When Th₂Be₃Ge in P6̄m2, No. 187 is calculated with r2SCAN meta-GGA (remark: the magnetic order is undecided), the net spin moment is 0.11 Bohr magnetons per atom.

When V3Rh in Pm-3n is calculated with r2SCAN meta-GGA, the atomic volume is 13.4 Å^3/atom. Experiment gives V3Rh (Pm-3n) a volume of 13.54 Å³/atom (diffraction).

We ran HSE06 hybrid DFT on ThMn₂SiAs₄ in I4̄2m, No. 121 and found that its calculated VBM–CBM gap is 0.46 eV.

When CaMg₂Sb₂ in P3̄m1, No. 164 is calculated with r2SCAN meta-GGA, the mass density is 3.87 g/cm³, the decomposition energy ΔEd (compound minus competing phases) is -98 meV atom⁻¹ and the cohesive energy per atom is 3.01 eV per atom. In the lab, it shows a density of 3.95 g/cm³ (Al2CaSi2 type, direct density measurement).

When LiMgF₃ in R3c, No. 161 is calculated with r2SCAN meta-GGA, the mass density is 2.97 g/cm³ and the cohesive energy per atom is 4.74 eV per atom.

We ran r2SCAN meta-GGA on PtF₆ in R3̄, No. 148 and found that its mass density is 5.41 g/cm³, its decomposition energy ΔEd (compound minus competing phases) is -99 meV atom⁻¹, its cohesive energy per atom is 2.80 eV per atom and its density of states at the Fermi energy is 0.81 per eV per atom.

We ran SCAN on YScGa₂N₄ in P4mm, No. 99 (remark: doubtful) and found that its hole eff. mass (directional harmonic avg.) is 0.424 m_e.

We ran PET-OMat-S (machine-learned potential) on θ-TaN (under uniaxial strain of +1.5% in the [11̄00] direction) and found that its lowest zone-centre optic mode frequency (negative when imaginary) is 487.3 cm^-1.

When Zn₂SiO₄ in I4̄2m, No. 121 is calculated with HSE06 hybrid DFT, the calculated Eg (direct) is 5.15 eV, the mass density is 4.25 g/cm³ and the decomposition energy ΔEd (compound minus competing phases) is 30 meV atom⁻¹. Experiment gives Zn2SiO4 (willemite, R-3) a band gap of 5.4 eV and a density of 4 g/cm³ (specific gravity of mineral).

We ran r2SCAN+rVV10 on Rb2H2TeSe in C2/m and found that its mass density is 3.88 g/cm³, its decomposition energy ΔEd (compound minus competing phases) is 29 meV atom⁻¹ and its cohesive energy per atom is 2.66 eV per atom.

When Ag in Fm-3m (+1.5% biaxial strain in the (001) plane, other dimensions held) is calculated with DFT (PBEsol), the density of states within about 0.2 eV of the Fermi energy is 0.269 states/eV per atom, the average Fermi velocity is 14.05 10⁵ m/s, the free-carrier plasma energy averaged over all directions is 9.074 eV, the Drude plasma frequency for light polarized in the basal plane is 9.074 eV, the c-axis Drude plasma frequency is 9.073 eV and the ρ × λ (directional average) is 8.494 10⁻¹⁶ Ω m². Experiment gives unstrained Ag (Fm-3m) a plasma energy of 9.2 eV (optical constants), a plasma energy of 9.2 eV (Drude plasma energy) and a plasma energy of 9 eV (approximate, Drude plasma energy).

When RhCu in P3m1, No. 156 is calculated with DFT (PBEsol), the electrical resistivity at 300 K is 11.6 μΩ-cm.

We ran r2SCAN meta-GGA on Cs₂Cd₂SnSb in P4mm, No. 99 and found that its mass density is 5.44 g/cm³, its decomposition energy ΔEd (compound minus competing phases) is 64 meV atom⁻¹, its cohesive energy per atom is 1.90 eV per atom and its density of states at the Fermi energy is 0.24 per eV per atom.

When LuCu₃S₄ in R3m, No. 160 is calculated with r2SCAN meta-GGA, the atomic volume is 18.0 Å^3/atom.

When Pb5O4S in P21/m is calculated with r2SCAN+rVV10, the proportion of oxygen p states at the valence band edge is 47 %.

When ZrFe₆Ge₆ in P6/mmm, No. 191 (double counting: fixed, kelvin: 600) is calculated with PBEsol+DMFT at 600 K with a fixed double counting, paramagnetic, the band gap of the paramagnetic state from DMFT is 0.0 eV, the DMFT mass enhancement is 2.8, the γ per formula unit (DMFT) is 226.3 mJ/(mol K²), the largest long-lived local moment along one axis in paramagnetic DMFT is 1.2 μB and the largest equal-time local moment along one axis in DMFT is 2.04 μB.

When a neutral S vacancy (3-fold site) in a sheet of NiGa2S4 (28-atom cell) is calculated with DFT (PBEsol) (remark: doubtful), the z_max − z_min of the atomic positions is 8.722 Å, the average outward breathing displacement of the defect's nearest neighbours is -0.286 Å and the max. displacement of host atoms is 0.296 Å.

When Ti₃Cu₂Ge₃ in P6₃/mcm, No. 193 is calculated with r2SCAN meta-GGA, the mass density is 6.72 g/cm³, the decomposition energy ΔEd (compound minus competing phases) is 198 meV atom⁻¹, the cohesive energy per atom is 4.51 eV per atom and the density of states at the Fermi energy is 0.34 per eV per atom.

When ordered Rb₀.₅Na₀.₅NbO₃ in R3, No. 146 is calculated with HSE06 hybrid DFT, the calculated VBM–CBM gap is 3.76 eV.

We ran DFT (PBEsol) on LiSr₂RhH₆ in P4/mmm, No. 123 and found that its net spin moment is 0.00 Bohr magnetons per atom.

We ran AM05 on LiPN2 in I-42d (-1% uniaxial strain along [100]) and found that its effective mass of electrons is 0.44 m_e.

We ran r2SCAN meta-GGA on CdAu₂O₂ in C2/c, No. 15 and found that its mass density is 10.22 g/cm³, its decomposition energy ΔEd (compound minus competing phases) is 197 meV atom⁻¹ and its cohesive energy per atom is 3.13 eV per atom.

When zinc-blende CdTe in F-43m (at 2 GPa) is calculated with PW91, the hole eff. mass (directional harmonic avg.) is 0.160 m_e. In experiments on CdTe (zincblende, F-43m) at ambient pressure, the hole mass is 0.66 m_e (77 K).

We ran r2SCAN meta-GGA on MoSiC₂ in P4̄m2, No. 115 and found that its mass density is 5.288 g/cm³, its ⟨dNN⟩ is 1.931 Å, its lattice constant a is 3.146 Å, its c lattice constant is 9.394 Å and its mean distance d_avg of the 4 nearest atoms from the Mo site is 2.028 Å.